compound	unit cell volume (experimental) [Å³]
YCrB4 (Pbam, Z = 4, polycrystal, powder X-ray diffraction)	236.1
Fe2O3 (α, hematite, R-3c, hexagonal axes, 30 atoms per cell)	301.9
GdF3 (orthorhombic beta-YF3 type, Pnma, 16 atoms per cell, single crystal, 293 K, Pnma setting, single-crystal XRD)	201.6
C12H8BrCuN2 (P-1, 48 atoms per cell, 173 K, diffraction)	579.6
Th(NiP)2 (P4/nmm, 10 atoms per cell, Guinier X-ray powder diffraction)	151.5
CuCr2S4 (Fd-3m, Z = 8, polycrystal, X-ray diffraction)	947
RbAgN2O6 (P21/c, Z = 4, diffraction)	589.6
Sm3Te4 (Th3P4 type, I-43d, 28 atoms per cell)	859
LuInAu2 (Heusler type, Fm-3m, Z = 4, 298 K, cubic cell doubled relative to CsCl cell)	317.5
ZnBi2B2O7 (Pba2, 48 atoms per cell, 293 K, diffraction)	582.3
BaCrSi4O10 (P4/ncc, Z = 4, single crystal, single-crystal X-ray diffraction)	910.5
Mg(OH)2 (brucite, P-3m1, 5 atoms per cell)	40.99
BN (w-BN, P63mc, Z = 2, 298 K, X-ray structural analysis)	23.72
GaAs (F-43m, 8 atoms per cell)	180
HfAl2 (P63/mmc, 12 atoms per cell)	207.2
Ba3FeRu2O9 (6H hexagonal perovskite, P63/mmc, Z = 2, 300 K, powder XRD)	400.4